AlVNb2O8 (aluminum vanadium niobium oxide) (No. 8), spins alternating (001) planes | DFT-PBEsol | volume: 12.1 Å³ per atom
ordered Si0.5Ge0.5 (No. 44), at 0.5 GPa | Tersoff (force field) | volume: 22.5 Å³ per atom
KMgInP2 (potassium magnesium indium phosphide) (No. 12) | r2SCAN+rVV10 | volume: 27.1 Å³ per atom
Ca6Se3O2 (No. 12), +1% biaxial strain in the (001) plane | PET-MAD-S 1.6 (machine-learned potential) | volume: 23.0 Å³ per atom
full-Heusler MnCo2Ge, -0.8% biaxial strain in the (001) plane | DFT-PBEsol | volume: 11.2 Å³ per atom
AlB2-type TaB2 (No. 191), -0.5% uniaxial strain along [0001] | DFT (r2SCAN) | volume: 9.1 Å³ per atom [expt.: unstrained TaB2 (P6/mmm): volume 8.93 Å³/atom (diffraction)]
Os2Se5 (C2/m) | DFT (LDA) | volume: 22.6 Å³ per atom
Al3TiO6 (aluminum titanium oxide) (No. 1) | r2SCAN+U | volume: 9.1 Å³ per atom
GaBNAs (No. 187), at 1 GPa | r2SCAN+rVV10 | volume: 15.6 Å³ per atom
ordered Hf0.5Zr0.5In3 (No. 107), 1 + 1 superlattice | PET-OMat-S (machine-learned potential) | volume: 22.9 Å³ per atom
Mn-Fe-Al compound MnFe4Al3 (No. 123), -1% uniaxial strain along [001] | DFT (LDA) (remark: doubtful) | volume: 10.8 Å³ per atom
Ga4N2PAs (No. 8) | DFT-PBEsol | volume: 16.1 Å³ per atom